compound; space group; theory; result; experiment
Ta2RuH; I4/mcm; DFT (r2SCAN); "theoretical density 14.49 g cm⁻³; energy above the lowest-energy combination of other phases 113 meV/atom; cohesion energy 6.34 eV/atom; total density of states (TDOS) at EF 0.67 per eV per atom"; -
RbInO2; R-3m; hybrid DFT (HSE06); "calculated min. direct gap 3.82 eV; theoretical density 6.23 g cm⁻³; energy above the lowest-energy combination of other phases -27 meV/atom"; -
tetragonal Pt2CuZn; P4/mmm; DFT (r2SCAN); "theoretical density 15.60 g cm⁻³; energy above the lowest-energy combination of other phases 1 meV/atom; cohesion energy 4.58 eV/atom; total density of states (TDOS) at EF 0.36 per eV per atom"; -
monoclinic Na3La3Mo20S46; Pm; r2SCAN+rVV10; enthalpy of formation -1.14 eV/atom; -
tetragonal HfSnO4; I4_1md; DFT (PBEsol); "reciprocal of the direction-averaged inverse hole effective mass 1.729 m_e; Voigt–Reuss–Hill shear modulus 94.89 GPa; VRH Young's modulus 247.1 GPa; maximum zone-centre phonon frequency ω_max of the modelled cell 776.2 1/cm; formation energy referenced to the P42/mnm phases of SnO2 and HfO2 30.36 meV/atom; Poisson's ratio from the Hill-averaged bulk and shear moduli 0.302"; -
VP2O7; Fdd2; DFT (r2SCAN); atomic volume 12.8 Å3/atom; VP2O7 (P21): volume = 12.38 Å³/atom (diffraction)
monoclinic IrTeI; C2/m; DFT (r2SCAN); "hole effective mass in the heaviest direction 0.88 m_e; energy separation to the next band at the valence band maximum 0.50 eV; smallest splitting between the lowest and next conduction bands near the conduction band minimum 0.31 eV; minimum splitting between the top two valence bands near the VBM 0.15 eV; average in-plane hole effective mass (r2SCAN) 0.57 m_e"; -
cubic perovskite potassium zinc fluoride; -; HSE06+D3; calculated band gap 6.38 eV; -
rhombohedral Pb3ScF9; R-3; r2SCAN+rVV10; static dielectric constant κ 23.6; -
tetragonal lithium cyanamide; I4/mmm; HSE06+D3; calculated band gap 4.94 eV; -
orthorhombic Y3FeC2; Pmmm; DFT (r2SCAN); "maximum magnetic moment on an individual atom 1.89 Bohr magnetons; magnetization 0.00 T; magnitude of the spin polarization at the Fermi level 0.0 %; E(lowest non-FM order) − E(FM) -89.8 meV per magnetic atom"; -
tetragonal PdTa2O6; P4_2/mnm; DFT (r2SCAN); "theoretical density 8.62 g cm⁻³; cohesion energy 6.57 eV/atom"; -
monoclinic Ra2SrWO6; C2/m; DFT (r2SCAN); magnetic moment per atom 0.00 Bohr magnetons per atom; -
rhombohedral W3N5H3; R3m; DFT (r2SCAN); magnetic moment per atom 0.00 Bohr magnetons per atom; -
CuI; Cmcm; r2SCAN+rVV10; "theoretical density 5.55 g cm⁻³; energy above the lowest-energy combination of other phases 49 meV/atom; cohesion energy 2.94 eV/atom"; "CuI (F-43m): cohesive energy = 2.66 eV per atom (heats of formation); CuI (phase not stated): density = 5.67 g/cm³ (cubic crystals)"
orthorhombic GeV5O12; Cmmm; DFT (r2SCAN); enthalpy of formation -2.48 eV/atom; -
ZB indium phosphide; -; GW (G₀W₀@PBEsol); calculated band gap 1.14 eV; band gap = 1.34 eV (zinc blende, 300 K)
tetragonal La3O4Br; P4/mmm; DFT (r2SCAN); static dielectric constant κ 26.6; -
monoclinic CsFeO2; C2/c; r2SCAN+rVV10; "theoretical density 4.59 g cm⁻³; cohesion energy 4.55 eV/atom"; -
cubic Ag3TaS4; P-43m; hybrid DFT (HSE06); calculated min. direct gap 3.33 eV; -
ZnAl2SiP4; Pc; r2SCAN+rVV10; enthalpy of formation -0.54 eV/atom; -
cubic LiSrBi; F-43m; r2SCAN+rVV10; incompressibility 26 GPa; -
trigonal YGaN2; P3m1; PET-OMat-S (machine-learned potential); "Voigt–Reuss–Hill shear modulus 32.63 GPa; VRH Young's modulus 89.81 GPa; elastic tensor component C11 169.6 GPa; elastic tensor component C12 92.17 GPa; elastic tensor component C13 98.11 GPa; elastic tensor component C33 171.9 GPa"; -
trigonal Hg2PdPtTe4; P-3m1; DFT (r2SCAN); "theoretical density 8.68 g cm⁻³; cohesion energy 2.71 eV/atom; total density of states (TDOS) at EF 0.25 per eV per atom"; -